Calculated properties

formula & space group & case & functional & remark & result & observed \\
\hline
RbLiZnSe$_{2}$ & #119 & - & r2SCAN with spin–orbit coupling & - & valence split off energy 0.37 eV; valence spin splitting 0.00 meV; conduction spin splitting 0.00 meV; conduction spin splitting coefficient α 0.06 eV Å & - \\
YTa$_{3}$N$_{6}$ & #11 & - & r2SCAN & with most of the surface rearranged & mean surface energy of the equilibrium shape 1.328 J/m²; share of the equilibrium shape on its main form of face 25 %; flatness of the equilibrium shape 1.45; elongation of the equilibrium shape 1.09; sphericity of the equilibrium shape 0.91; formation energy of a 5 nm particle -1.167 eV per atom & - \\
Ta$_{2}$AgAl & #139 & - & LDA & - & lowest optical phonon at the zone centre (negative if imaginary) 119.4 cm⁻¹ & - \\
RaCm2F8 & C2/m & - & r2SCAN & - & volume 15.7 Å³/atom & - \\
Sr$_{3}$MgSi$_{2}$O$_{8}$ & #15 & - & r2SCAN & - & rms displacement along one axis at 0 K (Sr) 0.042 Å; rms displacement along one axis at 0 K (Mg) 0.049 Å; rms displacement along one axis at 0 K (Si) 0.040 Å; rms displacement along one axis at 0 K (O) 0.060 Å & - \\
2H-MoS$_{2}$ & - & O$_{S}$–C$_{S}$ pair & HSE06 & C_S–O_S(0) has its parts in two layers & binding energy (positive if they attract) (Fermi level at the valence band's top) 0.00 eV; binding energy (positive if they attract) (between neutral defects) 0.00 eV & - \\
Ti2SiAsTe2 & P-4m2 & - & r2SCAN+rVV10 & - & nearest neighbours (Si–As) 2.54 Å; nearest neighbours (Ti–Si) 2.65 Å; nearest neighbours (Ti–Te) 2.87 Å & - \\
ZrNi$_{2}$Si$_{2}$ & #139 & - & r2SCAN & - & volume 13.6 Å³/atom & volume 13.61 Å³/atom (diffraction) \\
Pt2IrS6 & C2/m & - & r2SCAN+rVV10 & - & interband ε2 (3 eV) 13; interband ε2 (5 eV) 4.4 & - \\
Sc$_{2}$ReSi$_{2}$ & #127 & - & r2SCAN & - & states at the Fermi level per eV per atom of its element (Sc 3d) 0.46; states at the Fermi level per eV per atom of its element (Re 5d) 0.63; states at the Fermi level per eV per atom of its element (Si 3p) 0.12 & - \\
CsCo2PuCl8 & R32 & - & r2SCAN+U+rVV10 shifted to the HSE06 gap & - & refractive index at long wavelengths 1.70; electronic permittivity 2.90; refractive index at 589 nm 1.73; birefringence at long wavelengths 0.037; birefringence at 589 nm 0.040; Abbe number 44 & - \\
rocksalt BaTe & #225 & Vac$_{Te}$ & r2SCAN+rVV10 with HSE06 band edges & further charges may be stable & zero phonon line (electron capture at charge +2) 1.16 eV; relaxation energy (electron capture at charge +2) 0.36 eV; mean phonon energy (electron capture at charge +2) 11 meV; lower bound on the Huang Rhys factor (electron capture at charge +2) 32.1; classical barrier to nonradiative capture (electron capture at charge +2) 0.44 eV; emission peak if radiative (electron capture at charge +2) 0.79 eV & - \\